Simulation summary

Measurements on Ba2BiFeS5 (Pnma) find an ordered moment of 3.78 μB (orthorhombic Pnma, for Fe, neutron powder diffraction). According to GGA-PBEsol, orthorhombic Ba2BiFeS5 (Pnma, orthorhombic) has a local spin moment on Fe of 3.13 μB.

According to HSE, β-Sn (I41/amd) (+1.5% uniaxial strain along [100]) has a lowest q = 0 optical phonon frequency ν_opt (minus sign if imaginary) of 45.14 cm-1.

At the r²SCAN+rVV10 level, orthorhombic Rb2LiYSb2 (Ibam, orthorhombic) shows an electric field gradient Vzz at Rb of -1.39 ×10²¹ V/m², an asymmetry parameter of the electric field gradient at Rb of 0.28, a Rb quadrupolar coupling constant CQ (absolute value) of 4.49 MHz, a frequency of the uppermost Rb NQR line of 2.28 MHz, an electric field gradient Vzz at Li of 0.064 ×10²¹ V/m² and an asymmetry parameter of the electric field gradient at Li of 0.62.

According to RPBE, the (101) surface of Ho2Ni3Si5 (Ibam) (slab: large) has a DFT-RPBE adsorption energy E_ads of C of 2.21 eV, a DFT-RPBE adsorption energy E_ads of O of -0.95 eV and a ΔE_C* − ΔE_O* (RPBE) of 3.16 eV.